## TiAcRbO4 (space group P2_1/m)
r²SCAN results
energy of formation: -3.12 eV per atom

## BiZn4Sb7O16 (space group P1)
r2SCAN+rVV10 results
energy of formation: -1.46 eV per atom

## Au4ZrHfMg2 (space group P4/mmm)
SCAN results
remark: doubtful: it includes the strain energy of another functional's geometry
energy of formation: -0.81 eV per atom

## Sn6PdSr (space group Amm2)
r²SCAN results
energy of formation: -0.23 eV per atom

## SnCdNa2Cl6 (space group R3)
optB88-vdW results
remark: doubtful: it includes the strain energy of another functional's geometry
energy of formation: -1.57 eV per atom

## calcium zirconate (space group R-3c)
GGA-PBEsol results
energy of formation: -3.35 eV per atom
experiment: CaZrO3 (Pnma): formation enthalpy = -1767 kJ/mol (298 K, Kubaschewski's thermochemical tables)

## InB3N3P (space group Amm2)
GGA-PBEsol results
energy of formation: -0.33 eV per atom

## Ba2RbP5O15 (space group Pc)
revPBE+D3 results
energy of formation: -2.42 eV per atom

## lithium niobite (space group R3m)
r²SCAN results
energy of formation: -2.58 eV per atom

## CuKH2 (space group C2/m)
GGA-PBEsol results
energy of formation: -0.17 eV per atom

## TiAgS2 (space group P6_3/mmc)
r²SCAN results
energy of formation: -1.06 eV per atom

## Ge3SiTe5 (space group R-3m)
r2SCAN+rVV10 results
energy of formation: 0.02 eV per atom